First-principles data

Q: What does r²SCAN give for alpha-NaFeO2-type SrHfN2 (R-3m)?
A: The lowest zone-centre optic mode frequency (negative when imaginary) is 89.88 1/cm, the average linear thermal expansion coefficient at 300 K is 9.657 10⁻⁶/K, the linear thermal expansion coefficient perpendicular to the c axis at 300 K is 10.27 10⁻⁶/K, the linear thermal expansion coefficient parallel to the c axis at 300 K is 8.430 10⁻⁶/K, the Gruneisen gamma at 300 K is 2.064 and the C_p(300 K) is 83.44 J/(mol K).

Task: estimate the r²SCAN result for tetragonal Sr2NiPd3Ga4 (P-4m2, tetragonal).
Answer: formation energy relative to the convex hull 46 meV atom⁻¹, cohesive energy 3.84 eV/atom, density of states at the Fermi level 0.50 per eV per atom, band-structure Sommerfeld coefficient γ_band 11.8 mJ/(mol K²) and D_calc 7.11 g/cm3

Q: What does PET-OMAD-S (machine-learned potential) give for orthorhombic ordered YP0.25Sb0.75 (Cmmm, orthorhombic)?
A: The lowest zone-centre optic mode frequency (negative when imaginary) is 64.78 1/cm, the average linear thermal expansion coefficient at 300 K is 12.95 10⁻⁶/K, the Gruneisen gamma at 300 K is 1.797, the C_p(300 K) is 48.82 J/(mol K) and the entropy at 298.15 K is 74.00 J/(mol K).

Task: estimate the r²SCAN result for orthorhombic LaScNi2Al4 (Amm2, orthorhombic).
Answer: formation energy relative to the convex hull 71 meV atom⁻¹, cohesive energy 4.53 eV/atom, density of states at the Fermi level 0.62 per eV per atom, band-structure Sommerfeld coefficient γ_band 11.68 mJ/(mol K²) and D_calc 4.77 g/cm3

Q: What does r²SCAN give for orthorhombic MnFeRu2 (Imm2, orthorhombic)?
A: The formation energy relative to the convex hull is 89 meV atom⁻¹, the cohesive energy is 5.09 eV/atom, the density of states at the Fermi level is 0.81 per eV per atom, the band-structure Sommerfeld coefficient γ_band is 7.68 mJ/(mol K²) and the D_calc is 9.87 g/cm3.

Task: estimate the r²SCAN result for TaV2PtN (P4/mmm).
Answer: formation energy relative to the convex hull 0.0 meV atom⁻¹, cohesive energy 6.50 eV/atom, density of states at the Fermi level 0.35 per eV per atom, band-structure Sommerfeld coefficient γ_band 4.10 mJ/(mol K²), D_calc 12.34 g/cm3 and formation energy with SOC -0.943 eV/atom

Q: What does r²SCAN give for ScGe3 (Cmcm)?
A: The vibrational entropy at 50 K is 11.2 J/(mol K), the vibrational entropy at 100 K is 43.2 J/(mol K), the vibrational entropy at 200 K is 97.6 J/(mol K), the vibrational entropy at 298 K is 134.0 J/(mol K), the vibrational entropy at 600 K is 202.0 J/(mol K) and the vibrational entropy at 1000 K is 252.4 J/(mol K).

In the lab, ErSi (Cmcm) shows a density of 7.852 g/cm³ (TlI type, X-ray).
Q: What does r²SCAN give for orthorhombic erbium monosilicide (ErSi) (Cmcm, orthorhombic)?
A: The formation energy relative to the convex hull is 0.0 meV atom⁻¹, the density of states at the Fermi level is 0.45 per eV per atom, the band-structure Sommerfeld coefficient γ_band is 2.12 mJ/(mol K²) and the D_calc is 7.79 g/cm3.

When BaMoO4 (I41/a) is measured, the linear thermal expansion coefficient is 8.53 10⁻⁶/K (powder, 298 to 1273 K, high-temperature X-ray diffraction), the heat capacity is 118.4 J/(mol K) (298.15 K, low-temperature calorimetry) and the standard entropy is 33 cal/(mol K) (298 K).
Q: What does r²SCAN give for scheelite-type barium molybdate (BaMoO4)?
A: The average linear thermal expansion coefficient at 300 K is 11.96 10⁻⁶/K, the Gruneisen gamma at 300 K is 1.185, the C_p(300 K) is 117.42 J/(mol K) and the entropy at 298.15 K is 149.16 J/(mol K).

Q: What does r²SCAN give for Hf4FeRu3 (Pmmm)?
A: The formation energy relative to the convex hull is 22 meV atom⁻¹, the cohesive energy is 6.80 eV/atom, the density of states at the Fermi level is 0.22 per eV per atom, the band-structure Sommerfeld coefficient γ_band is 4.16 mJ/(mol K²), the D_calc is 13.46 g/cm3 and the formation energy with SOC is -0.685 eV/atom.

Task: estimate the PBEsol+DMFT result for the (100) surface plane of orthorhombic TaNiP (Pnma, orthorhombic) (film thickness 9.1 Å).
Answer: linear specific heat coefficient γ 4.398 mJ/(mol K²)

When NbN (phase not stated) is measured, the Sommerfeld coefficient is 2.6 mJ/(mol K²) (low-temperature specific heat).
Task: estimate the PBEsol+DMFT result for cubic niobium nitride (NbN) (Pm-3m, cubic).
Answer: linear specific heat coefficient γ 4.574 mJ/(mol K²)

Q: What does r²SCAN give for orthorhombic Pd5PtCu2 (Pbam, orthorhombic)?
A: The formation energy relative to the convex hull is 2 meV atom⁻¹, the cohesive energy is 4.33 eV/atom, the density of states at the Fermi level is 1.01 per eV per atom, the band-structure Sommerfeld coefficient γ_band is 19.12 mJ/(mol K²), the D_calc is 12.52 g/cm3 and the formation energy with SOC is -0.078 eV/atom.

Q: What does r²SCAN give for tetragonal Y5Co2Bi (I4/mcm, tetragonal)?
A: The formation energy relative to the convex hull is 55 meV atom⁻¹, the cohesive energy is 4.35 eV/atom, the density of states at the Fermi level is 0.51 per eV per atom, the band-structure Sommerfeld coefficient γ_band is 9.68 mJ/(mol K²), the D_calc is 6.32 g/cm3 and the formation energy with SOC is -0.301 eV/atom.

Q: What does r²SCAN give for tetragonal InGa5 (P4/mmm, tetragonal)?
A: The formation energy relative to the convex hull is 135 meV atom⁻¹, the cohesive energy is 2.63 eV/atom, the density of states at the Fermi level is 0.38 per eV per atom, the band-structure Sommerfeld coefficient γ_band is 5.34 mJ/(mol K²) and the D_calc is 6.66 g/cm3.

Q: What does r²SCAN give for monoclinic CaSnV2O8 (C2/m, monoclinic)?
A: The constant-volume heat capacity at 50 K is 35 J/(mol K), the constant-volume heat capacity at 100 K is 94 J/(mol K), the constant-volume heat capacity at 200 K is 174 J/(mol K), the constant-volume heat capacity at 298 K is 218 J/(mol K), the constant-volume heat capacity at 600 K is 270 J/(mol K) and the constant-volume heat capacity at 1000 K is 288 J/(mol K).